By experiment, one obtains for UMnSe3 (Cmcm, Z = 4, diffraction) a unit-cell volume of 456.9 Å³.

By experiment, one obtains for UAsS (PbFCl type, P4/nmm, Z = 2, X-ray diffraction) a unit-cell volume of 122.8 Å³.